Simulation summary

We ran r²SCAN+rVV10 on C<sub>8</sub>H<sub>11</sub>ClN<sub>4</sub>S (space group P-1) and found that its field gradient Vzz (S) is -21.5 ×10²¹ V/m², its field gradient's asymmetry (S) is 0.88, its quadrupole coupling size (S) is 36.2 MHz, its highest NQR line (S) is 20.3 MHz, its field gradient Vzz (Cl) is 32.9 ×10²¹ V/m² and its field gradient's asymmetry (Cl) is 0.17.
When the (11-20) surface of MgHfAs2 (space group R3m) (5.7 Å film) is calculated with r²SCAN, the mean distance to the nearest neighbour is 2.599 Å, the distance between the film's outermost nuclei is 4.387 Å and the shortest distance between two atoms is 2.563 Å.
When Zn<sub>2</sub>NiSc (space group F-43m) is calculated with r²SCAN, the interband ε2 (0.5 eV) is 65, the interband ε2 (0.75 eV) is 36, the interband ε2 (1 eV) is 41, the interband ε2 (1.25 eV) is 25, the interband ε2 (1.5 eV) is 16 and the interband ε2 (2 eV) is 12.
We ran r²SCAN on B-type Sc2O3 (space group C2/m) and found that its static dielectric constant is 23.2. In the lab, Sc2O3 (bixbyite, Ia-3) shows a static permittivity of 14.
When Fr<sub>4</sub>OBr<sub>2</sub> (space group I4/mmm) is calculated with r²SCAN+rVV10, the nearest neighbours (Fr–O) is 2.84 Å and the nearest neighbours (Fr–Br) is 3.80 Å.
We ran r²SCAN+rVV10 with HSE06 band edges on C replacing Bi (C<sub>Bi</sub>) in Bi<sub>2</sub>CaBa<sub>2</sub> (space group Cmc2<sub>1</sub>) (Wyck. 4a, frac. coords. 0 0.18 0.74) and found that its zero phonon line (hole capture at charge -1) is 0.81 eV, its relaxation energy (hole capture at charge -1) is 0.45 eV, its mean phonon energy (hole capture at charge -1) is 15 meV and its classical barrier to nonradiative capture (hole capture at charge -1) is 0.07 eV.
We ran LDA on CeB<sub>4</sub> (space group P4/mbm) and found that its formation energy is -0.62 eV per atom.
We ran r²SCAN on InF2 (space group C2/c) (at 300 K) and found that its frequency below which heat is carried (50%) is 39 cm-1 and its frequency below which heat is carried (90%) is 390 cm-1.
When Rb2IrNb3O12 (space group R-3m) is calculated with HSE06, the calculated band gap is 0.00 eV.
We ran HSE06 on ScBaSe<sub>2</sub>F (space group P4/mmm) and found that its calculated least direct gap is 2.09 eV and its calculated band gap with spin-orbit coupling is 1.80 eV.
When electrons in BiGeF5 (space group P1) is calculated with HSE06 with spin–orbit coupling, the Seebeck coefficient at 600 K (doping 1e+18 per cm³) is -695 μV/K, the Seebeck coefficient at 600 K (doping 1e+19 per cm³) is -497 μV/K, the Seebeck coefficient at 600 K (doping 1e+20 per cm³) is -300 μV/K and the Seebeck coefficient at 600 K (doping 1e+21 per cm³) is -112 μV/K.
We ran PBEsol on Al<sub>3</sub>Co<sub>4</sub>W (space group I4/mmm) (lattice fixed to that of WRu<sub>4</sub>Al<sub>3</sub>) and found that its lowest optical phonon at the zone centre (negative if imaginary) is 140.4 cm⁻¹.
When NaCmMo<sub>2</sub>O<sub>8</sub> (space group I-4) is calculated with r²SCAN, the electrons per atom (filled shells, Cm 6d) is 1.1, the band centre from the valence band top (filled shells, Cm 6d) is -3.44 eV, the electrons per atom (filled shells, Cm 5f) is 7.1, the band centre from the valence band top (filled shells, Cm 5f) is -0.56 eV, the electrons per atom (filled shells, Mo 4d) is 3.4 and the band centre from the valence band top (filled shells, Mo 4d) is -4.26 eV.
When C<sub>4</sub>H<sub>8</sub>CuF<sub>2</sub>N<sub>2</sub>O<sub>2</sub> (space group P2<sub>1</sub>/c) is calculated with r²SCAN+rVV10, the mean Bader charge (N) is -1.29 e, the mean Bader charge (H) is 0.38 e, the mean Bader charge (Cu) is 1.33 e, the mean Bader charge (C) is 0.55 e, the mean Bader charge (O) is -1.24 e and the mean Bader charge (F) is -0.77 e.
When Ir substituting for Pt in A15 Mo3Pt (space group Pm-3n) (25% Ir) is calculated with SOGGA (remark: doubtful), the density of states within about 0.4 eV of the Fermi level is 1.009 states/eV per atom.
When Au<sub>3</sub>Pd<sub>12</sub>Cr (space group P4/mmm) is calculated with r²SCAN, the net magnetic moment is 0.00 μB per atom.
When BGO (Bi<sub>4</sub>Ge<sub>3</sub>O<sub>12</sub>) is calculated with r²SCAN, the strongest Raman line is 200 cm-1, the strongest Raman line percent of area is 24, the strongest Raman line efficiency is 300 ×10⁻⁹ per cm per sr, the total Raman efficiency is 1300 ×10⁻⁹ per cm per sr and the mean electronic permittivity is 4.20. In experiments on it, the electronic permittivity is 4.335 (cubic eulytite, single crystal, 300 K, IR reflectivity).
We ran Eliashberg theory (on r²SCAN's linear response, with PBEsol's spin-orbit correction) on CuNb<sub>2</sub>Hf (space group C2/m) (spin-orbit: if heavy) and found that its coherence length without defects in r2SCAN, with any correction for spin-orbit coupling is 17 nm, its spread of the superconducting gap over the Fermi surface in r2SCAN, with any correction for spin-orbit coupling is 48 % and its product of λ and the phonons' mean square energy in r2SCAN, with any correction for spin-orbit coupling is 302 meV².
When a sheet of In<sub>6</sub>TeS<sub>3</sub>Se<sub>2</sub> (space group Cm) (2 layers thick) is calculated with PET-OMAD-S+D3(BJ) (machine-learned potential), the cleavage energy is 0.48 J/m².
We ran PBEsol with spin–orbit coupling on TaB<sub>2</sub> (space group I4<sub>1</sub>/amd) and found that its plasma energy is 8.6 eV, its root mean square Fermi speed is 0.92 ×10⁶ m/s, its states of both spins at Fermi level is 0.30 per eV per atom, its electron phonon coupling lambda is 0.69, its transport electron phonon coupling is 0.68 and its phonon energy below which half of the transport coupling lies is 19 meV.
When GaCo<sub>4</sub>Mn<sub>2</sub>Ge (space group R-3m) is calculated with r²SCAN with spin–orbit coupling, the spin magnetisation is 1.18 T.
When Zr5BiAs2 (space group I4/mcm) is calculated with r²SCAN, the permittivity at 633 nm (ε1) is -0.76 and the permittivity at 633 nm (ε2) is 17.
We ran r²SCAN on Na2ScNpS4 (space group P2/m) and found that its calculated least direct gap is 0.24 eV.
When HfTaGe (space group P4/nmm) is calculated with r²SCAN, the elastic constant (C11) is 218 GPa, the elastic constant (C12) is 194 GPa, the elastic constant (C13) is 87.8 GPa, the elastic constant (C33) is 337 GPa, the elastic constant (C44) is 90.1 GPa and the elastic constant (C66) is 169 GPa.